DFT results

When LuSbO4 (I41/a) is calculated with r2SCAN meta-GGA, the electron effective mass for density of states calculations is 0.38 m₀, the lightest principal electron mass is 0.37 m₀, the largest principal value of the conduction-band effective mass tensor is 0.42 m₀, the energy separation to the next conduction band at the CBM is 2.50 eV, the density of states effective mass of holes m_dh is 17.36 m₀ and the smallest principal effective mass of holes is 4.20 m₀.

We ran r²SCAN+D4 on Sb3AsO2S4 (P1) and found that its electron effective mass for density of states calculations is 0.88 m₀, its smallest splitting between the lowest and next conduction bands near the conduction band minimum is 0.80 eV, its lightest principal electron mass is 0.19 m₀, its largest principal value of the conduction-band effective mass tensor is 4.06 m₀, its energy separation to the next conduction band at the CBM is 0.91 eV and its density of states effective mass of holes m_dh is 1.50 m₀.

When LiCsBrCl (No. 63) is calculated with r²SCAN+rVV10, the net magnetization is 0.00 μ_B/atom.

When K3Fe2Te4F (Imm2) is calculated with r²SCAN linear response, Monte Carlo, the T_N (linear response) is 513 K.

We ran r²SCAN, with a core hole on YAl2Si2 (P-3m1) (element: Al) and found that its mean Al 2p3/2 BE (with core hole) is 73.14 eV and its range of Al 2p3/2 core-level binding energies across sites is 0.00 eV.

We ran HSE06 hybrid DFT on Zr2GaLu3F20 (No. 1) and found that its calculated min. direct gap is 8.47 eV.

In the lab, Ag (Fm-3m) shows a longitudinal speed of sound of 3.6 km/s (isotropic), a transverse speed of sound of 1.59 km/s (polycrystal, 293 K) and a Debye temperature of 225 K (bulk). We ran EAM (force field) on fcc Ag and found that its longitudinal wave speed c_L in a polycrystal is 3.707 km/s, its speed of sound (shear waves, polycrystal) is 1.688 km/s and its Debye characteristic temperature from elastic data is 219.9 K.

When PtSrAs (No. 194) is calculated with r2SCAN meta-GGA, the atomic volume is 23.7 Å^3/atom.

We ran r2SCAN meta-GGA on TlAsO3 (No. 148) (non-spin-polarized) and found that its atomic volume is 16.8 Å^3/atom.

When KBr (Fm-3m) is measured, the longitudinal speed of sound is 3.08 km/s (298 K), the transverse speed of sound is 1.696 km/s (rock salt, single crystal, 300 K, Hill average of single-crystal constants, ultrasonic pulse) and the Debye temperature is 177 K (calorimetric, low-temperature limit). When rock salt KBr (No. 225) is calculated with PET-OMAD-S (machine-learned potential), the longitudinal wave speed c_L in a polycrystal is 3.001 km/s, the speed of sound (shear waves, polycrystal) is 1.670 km/s and the Debye characteristic temperature from elastic data is 169.1 K.

We ran r2SCAN meta-GGA on Ir2RhMn5 (No. 65) and found that its volumetric mass density is 11.43 g/cc, its E_coh is 4.89 eV/atom and its DOS(E_F) is 0.54 per eV per atom.

When Ta4O5 (No. 65) is calculated with r²SCAN+rVV10, the energy width of the hyperbolic regime is 0.00 eV, the CIELAB chroma is 4, the CIE 1976 lightness (L*) is 69, the a* value is 1, the yellowness (b*) is -4 and the smallest principal value of ħω_p is 2.67 eV.

We ran r2SCAN meta-GGA on RuTiB (No. 189) and found that its decomposition energy ΔE_d (compound minus competing phases) is 26 meV/atom.

In experiments on FeKO2 (Pbca), the volume is 15.55 Å³/atom (diffraction). We ran r²SCAN+U on FeKO2 (No. 19) and found that its atomic volume is 16.0 Å^3/atom.

We ran r2SCAN meta-GGA on Cr2Cu3NaF12 (No. 65) and found that its net magnetization is 0.22 μ_B/atom.

We ran G0W0 from r²SCAN on GaNaRb2Sb2 (No. 72) and found that its one-shot GW gap E_g to which the spectrum is adjusted is 1.61 eV and its calculated G₀W₀ gap is 1.61 eV.

We ran DFT (PBEsol) on TiSi2C3 (No. 119) (remark: doubtful) and found that its effective mass of electrons is 0.30 m₀.

In experiments on unstrained SiC (3C, F-43m), the hole mass is 0.45 m_e. We ran DFT-LDA on 3C-SiC ((110) biaxial strain, ε = +3%) and found that its directional harmonic mean hole mass ⟨1/m_h*⟩⁻¹ is 0.520 m₀, its E_strained − E_unstrained is 31.66 meV/atom and its mean in-plane stress (negative in compression) is 15.96 GPa.

In experiments on Si (cubic, Fd-3m) at ambient pressure, the Poisson's ratio is 0.28 and the transverse speed of sound is 5.3 km/s. In experiments on Si (diamond structure, Fd-3m) at ambient pressure, the longitudinal speed of sound is 8433 m/s. In experiments on Si (diamond, Fd-3m) at ambient pressure, the Debye temperature is 658 K. When diamond cubic Si (No. 227) (under 4 GPa pressure) is calculated with DFT (PBEsol), the Voigt-Reuss-Hill Poisson ratio ν_VRH is 0.262, the longitudinal wave speed c_L in a polycrystal is 8.944 km/s, the speed of sound (shear waves, polycrystal) is 5.080 km/s and the Debye characteristic temperature from elastic data is 627.2 K.

When CuCsSe3 (No. 15) is calculated with r²SCAN+rVV10, the atomic volume is 28.7 Å^3/atom.

We ran r²SCAN+rVV10 on HgBeCrF4 (P42/mmc) and found that its net magnetization is 0.00 μ_B/atom.

We ran r2SCAN meta-GGA on Re2P (No. 62) and found that its formation energy per atom is -0.31 eV/atom.

In experiments on unstrained AlIr (Pm-3m), the density is 13.709 g/cm³ (X-ray). We ran DFT (PBEsol) on CsCl-type AlIr ((001) biaxial strain, ε = -1%) and found that its volumetric mass density is 13.70 g/cc, its mean NN distance is 2.584 Å, its minimum first-shell distance around Ir is 2.584 Å, its maximum first-shell bond length around iridium is 2.584 Å and its perpendicular strain ε_⊥ along the (001) normal is 1.447 %.

When FeMgO3 (No. 146) is calculated with r²SCAN+U, the net magnetization is 0.80 μ_B/atom.

We ran DFT (PBE) on VNi3S4 (No. 215) and found that its atomic volume is 18.4 Å^3/atom.

Experiment gives FeTiO3 (ilmenite, R-3) a density of 4.5 g/cm³. When FeTiO3 (P-1) is calculated with r²SCAN+U+rVV10, the volumetric mass density is 4.79 g/cc and the decomposition energy ΔE_d (compound minus competing phases) is -22 meV/atom.

When Mn4Cu3LuO12 (No. 204) is calculated with PBEsol+DMFT at 600 K, the DMFT magnetic-ion character of the band-edge states (lesser of the two edge values, 0 if there is no gap or a broad band defines it) is 0.0 % and the mean persistent Mn moment (DMFT) is 2.7 μ_B.

Experimentally, CuAl (C2/m) has a formation enthalpy of -9.8 kcal/mol (298 K). We ran DFT (PBE) on CuAl (P4/mmm) and found that its formation energy per atom is -0.15 eV/atom.

Experiment gives unstrained LuH2 (cubic fluorite, Fm-3m) a resistivity of 9.3 μΩ cm (295 K, four-probe resistivity). When cubic LuH2 ((001) biaxial strain, ε = +1.5%) is calculated with DFT (PBEsol), the min. optical phonon freq. at Γ (imag. as negative) is 974.0 cm-1, the ρ_ph(300 K) in the ab plane is 12.08 μΩ·cm, the phonon-induced electrical resistivity in the c direction at 300 K is 12.49 μΩ·cm, the λ_ep is 0.275 and the electron mean free path λ (300 K) is 11.47 nm.

When NbLi3S4 (No. 215) is calculated with r²SCAN+D3, the atomic volume is 26.5 Å^3/atom.

We ran WC on TiSb2 (No. 140) ((001) biaxial strain, ε = +0.5%) and found that its calculated band-gap energy is 0.00 eV.

We ran r2SCAN meta-GGA on ThCuCsSe3 (No. 63) and found that its formation energy per atom is -1.57 eV/atom.